As measured, InPO4 (Cmcm) has a density of 4.91 g/cm³ (orthorhombic, calculated from lattice parameters) and a bulk modulus of 97 GPa (powder, synchrotron XRD in a diamond anvil cell). Calculations on CrVO4-type InPO₄ with r²SCAN yield a rigidity modulus of 57.9 GPa, a Young's modulus (Y) of 146 GPa, a Poisson's ratio (μ) of 0.26, a density of 4.78 g/cc, a K of 94.2 GPa and an AU of 0.44.
With r²SCAN, we obtain for NiPdGe in Pnma a volume of 13.4 A^3/atom.
Calculations on NaScS₂ in P6₃/mmc (no spin) with r²SCAN yield a density of 2.70 g/cc and an atomization energy per atom of 4.75 eV/atom.
Calculations on Cd4OS3 in Pmn21 with r²SCAN yield a bulk modulus K of 69 GPa.
Calculations on the Be–P complex (Be_{Ga}–P_{N}) in wurtzite GaN with r²SCAN (remark: Be_Ga–P_N(+5) can rearrange into a lower defect; Be_Ga–P_N(+5) has rearranged away from the named sites; Be_Ga–P_N(+5) may not be converged; Be_Ga–P_N can rearrange into a lower defect) yield a transition level ε(+/5+) measured from the VBM of -0.24 eV.
Calculations on Cs2CaGeCl6 in Fm-3m with r²SCAN with spin–orbit coupling yield a valence-band spin splitting Δv of 0.00 meV, a spin-splitting parameter α of the valence band of 0.00 eV Å, a conduction-electron spin splitting of 0.00 meV and a spin-splitting strength α in the conduction band of 0.00 eV Å.
With r²SCAN, we obtain for BaTiTeO₆ in P3̄1c a minimum tellurium–oxygen bond distance d_min of 1.93 Å, a minimum titanium–oxygen bond distance d_min of 1.97 Å and a minimum barium–oxygen bond distance d_min of 2.71 Å.
With HSE06, we obtain for BaWF7 in P21/m a calculated smallest direct gap of 1.89 eV.